First-principles data

compound & symmetry & case & method & calculated E$_{gap}$ [eV] & experiment \\
\hline
hcp krypton & - & at 1.5 GPa & PBE0 & 9.47 & Kr (Fm-3m) at ambient pressure: band gap 11.59 eV \\
monoclinic Zn$_{2}$BeHgS$_{2}$Se$_{2}$ & P2 & +4.5% shear strain between [001] and [010] & GW (G₀W₀@HSE06) & 2.42 & - \\
ε-nickel nitride & - & +1% uniaxial strain along [1-100] & DFT-LDA & 0.00 & - \\
orthorhombic Pb$_{3}$SeTe$_{2}$ & Immm & on the lattice of Ba3SeTe2 & HSE06 hybrid DFT & 1.38 & - \\
rhombohedral CBrAs & R3m & -1% biaxial strain in the (0001) plane & GLLB-SC & 4.74 & - \\
monoclinic yttrium monocarbide & Cm & - & r2SCAN meta-GGA & 0.00 & - \\
tetragonal MnTa$_{8}$ & I4/mmm & - & r2SCAN meta-GGA & 0.00 & - \\
sillenite Bi$_{12}$GeO$_{20}$ & - & on the r2SCAN structure & CAM-B3LYP & 6.45 & band gap 3.25 eV (photoconductivity) \\
MgZr3Ir2NiZn2 & Amm2 & - & GGA-PBEsol & 0.00 & - \\
MnCo2Pd & P4mm & at 3 GPa & r2SCAN meta-GGA & 0.00 & - \\
monoclinic MgZn$_{2}$As$_{2}$O$_{8}$ & P2$_{1}$/c & - & HSE06 hybrid DFT & 4.93 & - \\
Ag$_{x}$Cu$_{1-x}$InSe$_{2}$ (x = 0.125) & I-42d & randomly substituted solid solution & HSE06 hybrid DFT & 0.79 & - \\